When CaSe (B1, Fm-3m) at ambient pressure is measured, the standard entropy is 67 J/(mol K) (298.15 K). When CaSe (Fm-3m) at ambient pressure is measured, the heat capacity is 11.5 cal/(mol K) (298.15 K). When B1 CaSe (at 4 GPa) is calculated with DFT-LDA, the average linear thermal expansion coefficient at 300 K is 10.36 ppm/°C, the macroscopic Grüneisen parameter at 300 K is 1.346, the heat capacity Cp at 300 K is 47.44 J/(mol K) and the entropy at 298.15 K is 63.92 J/(mol K). In the lab, NaF (Fm-3m) shows a melting point of 1269 K (CRC Handbook value). When rock salt NaF is calculated with PET-MAD corrected by r2SCAN, by thermodynamic integration, the ΔH_fus (DFT-corrected potential) is 32.6 kJ/mol, the volume change on fusion from a machine-learning potential with DFT corrections is 22.0 % and the temperature of fusion (T_fus) is 1266 K. When TiAl (δ) at ambient pressure is measured, the standard entropy is 52.3 J/(mol K) (298 K). When TiAl (γ, P4/mmm) at ambient pressure is measured, the linear thermal expansion coefficient is 11 10⁻⁶/K (polycrystal, 300 K). When γ-TiAl (at 2 GPa) is calculated with DFT (PBEsol), the lowest Γ-point phonon frequency excluding acoustic modes (imaginary reported as negative) is 277.9 cm⁻¹, the average linear thermal expansion coefficient at 300 K is 8.561 ppm/°C, the macroscopic Grüneisen parameter at 300 K is 1.357, the heat capacity Cp at 300 K is 45.80 J/(mol K) and the entropy at 298.15 K is 47.26 J/(mol K). When CuAu-ordered InGaP2 in P-4m2 is calculated with DFT (PBEsol), the lowest Γ-point phonon frequency excluding acoustic modes (imaginary reported as negative) is 78.23 cm⁻¹, the average linear thermal expansion coefficient at 300 K is 4.742 ppm/°C, the macroscopic Grüneisen parameter at 300 K is 0.648, the heat capacity Cp at 300 K is 89.36 J/(mol K) and the entropy at 298.15 K is 118.04 J/(mol K).